Within r2SCAN, Ba1 Nb2 O11 P2 (10-14) (R-3c, No. 167) (O-terminated, with O, O and Nb beneath, from the bulk band edges) is found to have a surface ionization energy of 9.29 eV.

Within r2SCAN, Rh3PdSb2 (Pmc21) is found to have an ε′(633 nm) of -0.63 and an imaginary relative permittivity (2nk) at 633 nm of 21.

Within r2SCAN+rVV10, a neutral Ti vacancy (14-fold site) in Ti6CoGa2 (P-62m) (27-atom cell, from the pure elements) is found to have a defect formation energy of 3.05 eV.

Mo1 N1 V1 (P4/nmm, No. 129) was studied in PET-OMAD-S (machine-learned potential), where its lowest Γ-point phonon frequency excluding acoustic modes (imaginary reported as negative) equals 96.85 1/cm.

Within r2SCAN+rVV10, Ca3GeO (011) covered by hexagonal MoS2 (0001) is found to have an ideal work of separation (W_sep) of 0.90 J/m2 and a closest atomic contact across the interface of 2.85 angstrom.

MgMnCl4 (R-3m) was studied in r2SCAN+U+rVV10 shifted to the HSE06 gap, where its refractive index at 589 nm (E ⊥ c) equals 1.80 and its c-axis refractive index at 589 nm equals 1.76.

Within optB86b-vdW, Ga1 Pt4 Zn2 (Immm, No. 71) is found to have a density of 15.83 g/cc and a N(EF) of 0.37 per eV per atom.

Within r2SCAN, Sm2Ta2O7Cl2 (C2/m) (at 300 K) is found to have a grain-interior phonon thermal conductivity parallel to a at 100 nm grain size of 2.8 W/(m K), a grain-interior phonon thermal conductivity parallel to b at 100 nm grain size of 7.3 W/(m K) and a c-axis lattice thermal conductivity of a single 100 nm grain of 2.9 W/(m K).

As measured, Cd1 Cs1 Lu1 Te3 (Cmcm) has a volume of 36.40 Å³/atom (293 K, diffraction). Within PBEsol, Cd1 Cs1 Lu1 Te3 (Cmcm, No. 63) is found to have a cell volume per atom of 35.6 Å3/atom.

Ge1 Ni4 P3 Y2 (P4mm, No. 99) was studied in r2SCAN (remark: metallic, and in good metals electrons carry most of the heat), where its B/G ratio equals 1.77, its longitudinal sound velocity equals 6.24 km/s, its transverse sound velocity equals 3.54 km/s, its vm equals 3.94 km/s, its Debye temperature equals 482 K and its minimum lattice contribution to the thermal conductivity equals 1.3 W/(m K).

Within r2SCAN, Ca2Ru2O7 (Ima2) (at 300 K) is found to have a grain-interior phonon thermal conductivity parallel to a at 100 nm grain size of 2.0 W/(m K), a grain-interior phonon thermal conductivity parallel to b at 100 nm grain size of 1.6 W/(m K) and a c-axis lattice thermal conductivity of a single 100 nm grain of 1.8 W/(m K).

Measurements on Ba3(PO4)2 (R-3m) find a highest zone-centre phonon of 1043 cm⁻¹ (powder, Raman). Ba3(PO4)2 (barium orthophosphate) (R-3m, No. 166) was studied in r2SCAN (remark: without LO-TO splitting), where its highest phonon wavenumber at q = 0 (without LO–TO splitting) equals 1044 1/cm.